DFT results

HfPd5 (space group P2/m) by DFT-r2SCAN → lattice parameter a 3.996 Å, b-axis lattice constant 3.991 Å, cell parameter along the c axis 6.184 Å, crystallographic density Dx 12.64 g/cc, mean nearest-neighbor separation 2.773 Å, average distance d_avg from Hf to the 12 nearest atoms 2.793 Å
hexagonal SbSnTi4 (space group P-6m2, no. 187) by DFT-r2SCAN → lattice parameter a 4.746 Å, cell parameter along the c axis 5.583 Å, crystallographic density Dx 6.585 g/cc, mean nearest-neighbor separation 2.754 Å
tetragonal Ag2LiPt5 (space group I4/mmm, no. 139), ε_biax = -3% in the (001) plane by DFT-r2SCAN → lattice parameter a 3.794 Å, cell parameter along the c axis 16.49 Å, crystallographic density Dx 16.76 g/cc, mean nearest-neighbor separation 2.683 Å, distance from silver to the closest atom in its first coordination shell 2.683 Å, longest Ag bond length in the first coordination shell 2.919 Å
half-Heusler HfPdSn (space group F-43m), -2.4% biaxial strain in the (111) plane by DFT-r2SCAN → lattice parameter a 6.258 Å, crystallographic density Dx 10.96 g/cc, mean nearest-neighbor separation 2.691 Å, distance from tin to the closest atom in its first coordination shell 2.696 Å, longest Sn bond length in the first coordination shell 2.750 Å, out-of-plane strain normal to (111) 1.864 %; vs measured: unstrained HfPdSn (F-43m): a = 6.299 Å (diffraction)
Y2NBi (space group P4/nmm) by DFT-r2SCAN → lattice parameter a 4.546 Å, cell parameter along the c axis 9.061 Å, crystallographic density Dx 7.109 g/cc, mean nearest-neighbor separation 2.503 Å, distance from nitrogen to the closest atom in its first coordination shell 2.210 Å, longest N bond length in the first coordination shell 2.376 Å
trigonal Al3As2InN2 (space group P3m1, no. 156) by DFT-r2SCAN → lattice parameter a 3.660 Å, cell parameter along the c axis 12.00 Å, crystallographic density Dx 4.456 g/cc, mean nearest-neighbor separation 2.074 Å
tetragonal Al2Ti (space group I41/amd, no. 141), Ag_Ti, 1 in every 8 substituted by DFT-r2SCAN → lattice parameter a 3.956 Å, cell parameter along the c axis 24.25 Å, average nearest-neighbor distance at the 12-coordinate dopant site 2.839 Å, ΔV/V (per-atom volumes) 0.662 %
Au10Zn2Bi (space group P-1) by DFT-PBEsol → lattice parameter a 5.408 Å, b-axis lattice constant 6.922 Å, cell parameter along the c axis 7.262 Å
monoclinic SSe3TaW (space group Pm, no. 6), ε_biax = +0.75% in the (001) plane by r2SCAN+D3(BJ) → lattice parameter a 5.847 Å, b-axis lattice constant 3.373 Å, cell parameter along the c axis 6.593 Å, crystallographic density Dx 8.457 g/cc, mean nearest-neighbor separation 2.494 Å, distance from tantalum to the closest atom in its first coordination shell 2.439 Å
tetragonal Ba2CoNPt (space group P4/mmm, no. 123), under 6 GPa by DFT-PBEsol → lattice parameter a 5.437 Å, cell parameter along the c axis 3.435 Å, crystallographic density Dx 8.876 g/cc, mean nearest-neighbor separation 2.417 Å, distance from cobalt to the closest atom in its first coordination shell 1.717 Å, longest Co bond length in the first coordination shell 1.717 Å
trigonal CdHg2SeTe2 (space group P3m1, no. 156) by DFT-r2SCAN → lattice parameter a 4.558 Å, cell parameter along the c axis 11.14 Å, crystallographic density Dx 7.023 g/cc, mean nearest-neighbor separation 2.756 Å
15R-SZn, ε_[0001] = +1.5%, uniaxial by DFT-HSE06 → lattice parameter a 3.825 Å, cell parameter along the c axis 47.76 Å, crystallographic density Dx 4.011 g/cc, mean nearest-neighbor separation 2.354 Å, distance from zinc to the closest atom in its first coordination shell 2.353 Å, longest Zn bond length in the first coordination shell 2.371 Å; vs measured: unstrained SZn (15R, R3m): a = 3.82, c = 46.8 Å (hexagonal axes); unstrained SZn (β, hexagonal 6mm, P63mc): density = 4.1 g/cm³ (single crystal)
hexagonal AlC2InV4 (space group P-6m2, no. 187) by DFT-r2SCAN → lattice parameter a 2.949 Å, cell parameter along the c axis 13.32 Å
tetragonal Co2MoPt (space group I4/mmm, no. 139), under 5 GPa by DFT-PBEsol → lattice parameter a 4.211 Å, cell parameter along the c axis 5.579 Å, crystallographic density Dx 13.73 g/cc, mean nearest-neighbor separation 2.526 Å, distance from molybdenum to the closest atom in its first coordination shell 2.526 Å, longest Mo bond length in the first coordination shell 2.978 Å
Pb4MgS5 (space group R-3m) by DFT-HSE06 → lattice parameter a 4.101 Å, cell parameter along the c axis 50.93 Å, crystallographic density Dx 6.807 g/cc, mean nearest-neighbor separation 2.888 Å, distance from magnesium to the closest atom in its first coordination shell 2.729 Å, longest Mg bond length in the first coordination shell 2.729 Å
hexagonal Ge2Nb3SiV3 (space group P-62m, no. 189), ferromagnetic by DFT-r2SCAN → lattice parameter a 6.783 Å, cell parameter along the c axis 3.456 Å, crystallographic density Dx 7.295 g/cc, mean nearest-neighbor separation 2.551 Å
SrCu2O2 (space group I41/amd) by DFT-PBEsol → lattice parameter a 5.418 Å, cell parameter along the c axis 9.736 Å; vs measured: a = 5.48 Å (single crystal, X-ray diffraction)
NbPt (space group Pmma) by DFT-r2SCAN → lattice parameter a 4.629 Å, b-axis lattice constant 2.784 Å, cell parameter along the c axis 5.033 Å, crystallographic density Dx 14.75 g/cc, mean nearest-neighbor separation 2.784 Å, d_min(Pt–any atom) 2.784 Å
tetragonal COTi2 (space group P4/mmm, no. 123) by DFT-r2SCAN → lattice parameter a 3.036 Å, cell parameter along the c axis 4.295 Å, crystallographic density Dx 5.191 g/cc, mean nearest-neighbor separation 2.147 Å, average distance d_avg from C to the 6 nearest atoms 2.147 Å
rhombohedral ordered In0.5Ga0.5Te (space group R-3m, no. 166) by DFT-r2SCAN → lattice parameter a 4.281 Å, cell parameter along the c axis 20.98 Å, crystallographic density Dx 6.578 g/cc, mean nearest-neighbor separation 3.010 Å
rutile ZnF2 (space group P42/mnm) by LAK → lattice parameter a 4.726 Å, cell parameter along the c axis 3.152 Å; vs measured: a = 4.703, c = 3.134 Å (rutile)
trigonal HfSSe (space group P3m1, no. 156), ε_biax = -1.5% in the (0001) plane by r2SCAN+D3(BJ) → lattice parameter a 3.626 Å, cell parameter along the c axis 6.076 Å, crystallographic density Dx 6.949 g/cc, mean nearest-neighbor separation 2.565 Å, distance from selenium to the closest atom in its first coordination shell 2.650 Å, longest Se bond length in the first coordination shell 2.650 Å
orthorhombic OsB2 (space group Pmmn) by r2SCANh → lattice parameter a 2.864 Å, b-axis lattice constant 4.674 Å, cell parameter along the c axis 4.071 Å; vs measured: a = 4.684, b = 2.871, c = 4.075 Å (on the paper's own axes)
monoclinic Mg2O4SnZn (space group Pm, no. 6), Li_Mg (site 2 of 2), 12.5% Li doping by DFT-r2SCAN → lattice parameter a 5.440 Å, b-axis lattice constant 3.340 Å, cell parameter along the c axis 5.874 Å, average nearest-neighbor distance at the 4-coordinate dopant site 2.278 Å, ΔV/V (per-atom volumes) -0.814 %
Ga3AlN2As2 (space group Pm) by DFT-r2SCAN → lattice parameter a 4.946 Å, b-axis lattice constant 3.593 Å, cell parameter along the c axis 7.310 Å, crystallographic density Dx 5.293 g/cc, mean nearest-neighbor separation 2.051 Å, lattice parameter β (conventional cell) 90.22 °
tetragonal In2Rh (space group I4/mcm, no. 140) by DFT-PBEsol → lattice parameter a 6.369 Å, cell parameter along the c axis 5.780 Å, crystallographic density Dx 9.422 g/cc, mean nearest-neighbor separation 2.748 Å
Pb4AsSbBr2 (space group P2/m) by DFT-r2SCAN → lattice parameter a 7.747 Å, b-axis lattice constant 4.484 Å, cell parameter along the c axis 7.919 Å, crystallographic density Dx 7.576 g/cc, mean nearest-neighbor separation 3.094 Å, lattice parameter β (conventional cell) 109.2 °
orthorhombic ordered AlP0.6As0.4 (space group Imm2, no. 44) by DFT-r2SCAN → lattice parameter a 3.928 Å, b-axis lattice constant 19.63 Å, cell parameter along the c axis 5.550 Å, crystallographic density Dx 2.931 g/cc, mean nearest-neighbor separation 2.387 Å
C11b AlCr2 (space group I4/mmm, no. 139) by DFT-r2SCAN → lattice parameter a 2.929 Å, cell parameter along the c axis 8.637 Å, crystallographic density Dx 5.870 g/cc, mean nearest-neighbor separation 2.443 Å, distance from chromium to the closest atom in its first coordination shell 2.356 Å, longest Cr bond length in the first coordination shell 2.356 Å; vs measured: a = 3.004, c = 8.647 Å (C48 type), density = 5.633 g/cm³ (X-ray)
Sr2PbO4-type Cd2O4Sn, Cr_Sn, 1 in every 4 substituted by DFT-r2SCAN → lattice parameter a 5.554 Å, b-axis lattice constant 9.873 Å, cell parameter along the c axis 3.167 Å, average nearest-neighbor distance at the 6-coordinate dopant site 1.962 Å, ΔV/V (per-atom volumes) -2.221 %
orthorhombic C10H6As4S4 (space group Fmmm, no. 69) by r2SCAN+D3(BJ) (remark: doubtful) → lattice parameter a 7.013 Å, b-axis lattice constant 10.80 Å, cell parameter along the c axis 20.85 Å
monoclinic La2LiO6Ru (space group C2/m, no. 12), Co_Ru, 1 in every 4 substituted by DFT-r2SCAN (remark: not the ground state) → lattice parameter a 9.541 Å, b-axis lattice constant 5.462 Å, cell parameter along the c axis 5.575 Å, average nearest-neighbor distance at the 6-coordinate dopant site 1.871 Å, ΔV/V (per-atom volumes) -2.235 %